Compound	Symmetry	Theory	Result	observed
Li4GeO4	Cmcm	DFT (r2SCAN)	isochoric molar heat capacity at 50 K 9.9 J/(mol K); isochoric molar heat capacity at 100 K 43.2 J/(mol K); isochoric molar heat capacity at 200 K 113.4 J/(mol K); isochoric molar heat capacity at 298 K 156.6 J/(mol K); isochoric molar heat capacity at 600 K 203.4 J/(mol K); isochoric molar heat capacity at 1000 K 216.0 J/(mol K)	-
tin arsenide (SnAs)	No. 107	r2SCAN+rVV10	formation energy relative to the convex hull 0.0 meV/atom; cohesive energy 3.36 eV atom⁻¹; density of states at the Fermi level 0.25 per eV per atom; band-structure Sommerfeld coefficient γ_band 1.20 mJ/(mol K²); density ρ 6.55 g/cm3; ΔHf (incl. SOC) -0.090 eV atom⁻¹	SnAs (Fm-3m): Sommerfeld coefficient 2.18 mJ/(mol K²)
CuNiPdPt	No. 216	PBEsol+DMFT	Sommerfeld coefficient 28.116 mJ/(mol K²)	-
PaSbO5	C2/c	r2SCAN, harmonic	upper-to-lower edge frequency ratio of the lowest phonon band gap (r2SCAN, 1 if no gap) 1.03; DFT-r2SCAN zero point energy 66.0 meV/atom; r2SCAN vibrational entropy at 298 K 140.0 J/(mol K)	-
GeLaPt3	No. 63	DFT (r2SCAN)	formation energy relative to the convex hull 0.0 meV/atom; cohesive energy 5.99 eV atom⁻¹; density of states at the Fermi level 0.45 per eV per atom; band-structure Sommerfeld coefficient γ_band 5.35 mJ/(mol K²); density ρ 13.66 g/cm3; ΔHf (incl. SOC) -0.980 eV atom⁻¹	-
YZrZn4	Pmmm	DFT (r2SCAN)	formation energy relative to the convex hull 45 meV/atom; cohesive energy 2.99 eV atom⁻¹; density of states at the Fermi level 0.67 per eV per atom; band-structure Sommerfeld coefficient γ_band 9.48 mJ/(mol K²); density ρ 6.67 g/cm3	-
Al2Co8TiW	No. 156	PBEsol+DMFT	Sommerfeld coefficient 72.78 mJ/(mol K²)	-
Ca6InNi2	No. 71	DFT (r2SCAN)	formation energy relative to the convex hull 58 meV/atom; cohesive energy 2.86 eV atom⁻¹; density of states at the Fermi level 0.57 per eV per atom; band-structure Sommerfeld coefficient γ_band 12.15 mJ/(mol K²); density ρ 3.05 g/cm3	-